Crystal	Space group	System	Functional	Result	expt.
silver hafnium vanadium oxide (AgHfVO₅)	C2/c, #15	mobile electrons	r2SCAN with spin–orbit coupling	(PF/τ)_max (300 K) 8.2 ×10¹⁰ W/(m K² s); (PF/τ)_max (600 K) 15 ×10¹⁰ W/(m K² s); (PF/τ)_max (900 K) 16 ×10¹⁰ W/(m K² s)	-
mercury molybdenum oxide (HgMoO₄)	P2/c, #13	-	LDA	volume 12 A^3/atom	HgMoO4 (C2/c): volume 13.58 Å³/atom (diffraction)